Simulation summary

PBEsol predicts that rock-salt yttrium arsenide has an electronic density of states near the Fermi level (within about 0.2 eV) of 0.117 states/eV per atom, a ħω_p (directional average) of 2.538 eV and a direction-averaged ρλ of 55.60 10⁻¹⁶ Ω m².
PBE gives Hf2TiNbN4 in I-4m2 an electronic density of states near the Fermi level (within about 0.2 eV) of 0.434 states/eV per atom.
r2SCAN gives tetragonal W2Ta in I4/mmm, #139 an electronic density of states near the Fermi level (within about 0.2 eV) of 0.393 states/eV per atom, a mean carrier speed at the Fermi energy of 7.853 10⁵ m/s, a ħω_p (directional average) of 6.608 eV, an ab-plane unscreened plasma frequency of 6.816 eV, a free-carrier plasma energy in the c direction of 6.172 eV and a direction-averaged ρλ of 10.18 10⁻¹⁶ Ω m².
r2SCAN gives cubic Cs2NaVCl6 in Fm-3m, #225 an electronic density of states near the Fermi level (within about 0.2 eV) of 0.769 states/eV per atom, a spin polarisation near the Fermi level of 100 % and a maximum local spin moment of 1.922 μ_B.
PW91 predicts that tetragonal ZrIrSi3 in I4mm, #107 has an electronic density of states near the Fermi level (within about 0.2 eV) of 0.394 states/eV per atom.
r2SCAN predicts that trigonal TiHfCN in P3m1, #156 has an electronic density of states near the Fermi level (within about 0.2 eV) of 0.344 states/eV per atom, a mean carrier speed at the Fermi energy of 4.505 10⁵ m/s, a VRH shear modulus G of 149.7 GPa, a Young's modulus (Voigt–Reuss–Hill average) of 375.2 GPa, a single-crystal elastic constant C11 of 499.2 GPa and a single-crystal elastic constant C12 of 157.3 GPa.
PBEsol gives orthorhombic Ca2Pd2Cd in Immm, #71 an electronic density of states near the Fermi level (within about 0.2 eV) of 0.407 states/eV per atom, a VRH shear modulus G of 26.62 GPa, a Young's modulus (Voigt–Reuss–Hill average) of 70.60 GPa, a Poisson's ratio from the Hill-averaged bulk and shear moduli of 0.326, a polycrystalline longitudinal sound velocity of 4.110 km/s and a speed of sound (shear waves, polycrystal) of 2.089 km/s.
PBE gives rhombohedral InBAs2 in R3m, #160 an electronic density of states near the Fermi level (within about 0.2 eV) of 0.114 states/eV per atom.
PBEsol+SOC gives hexagonal rhenium diboride (under uniaxial strain of +1% in the [1-100] direction) an electronic density of states near the Fermi level (within about 0.2 eV) of 0.218 states/eV per atom.
PBE gives hexagonal TaN (tantalum mononitride) in P63/mmc, #194 an electronic density of states near the Fermi level (within about 0.2 eV) of 0.169 states/eV per atom and a mean carrier speed at the Fermi energy of 4.078 10⁵ m/s.
r2SCAN predicts that HfMoCN in P3m1 has an electronic density of states near the Fermi level (within about 0.2 eV) of 0.362 states/eV per atom and a mean carrier speed at the Fermi energy of 3.556 10⁵ m/s.
PBEsol gives FeB-type titanium monosilicide an electronic density of states near the Fermi level (within about 0.2 eV) of 0.297 states/eV per atom, a VRH shear modulus G of 105.2 GPa, a Young's modulus (Voigt–Reuss–Hill average) of 257.6 GPa, a Poisson's ratio from the Hill-averaged bulk and shear moduli of 0.225, a polycrystalline longitudinal sound velocity of 8.253 km/s and a speed of sound (shear waves, polycrystal) of 4.919 km/s. In experiments on it, the Young's modulus is 214.84 GPa.
PBE gives B2 VRu in Pm-3m an electronic density of states near the Fermi level (within about 0.2 eV) of 1.663 states/eV per atom and a mean carrier speed at the Fermi energy of 2.900 10⁵ m/s.
AM05 gives cubic YCu in Pm-3m, #221 an electronic density of states near the Fermi level (within about 0.2 eV) of 0.576 states/eV per atom and a mean carrier speed at the Fermi energy of 5.893 10⁵ m/s.
PBEsol predicts that orthorhombic Ba2CuO3 in Immm, #71 has an electronic density of states near the Fermi level (within about 0.2 eV) of 0.115 states/eV per atom.
r2SCAN predicts that bct indium ((001) biaxial strain, ε∥ = +1.5%, ε⊥ = 0) has an electronic density of states near the Fermi level (within about 0.2 eV) of 0.442 states/eV per atom, a mean carrier speed at the Fermi energy of 15.40 10⁵ m/s, a ħω_p (directional average) of 10.58 eV, an ab-plane unscreened plasma frequency of 10.77 eV, a free-carrier plasma energy in the c direction of 10.19 eV and a direction-averaged ρλ of 7.303 10⁻¹⁶ Ω m². Experimentally, unstrained In (I4/mmm) has a plasma energy of 10.9 eV (unrestricted Drude plus two-Lorentz fit).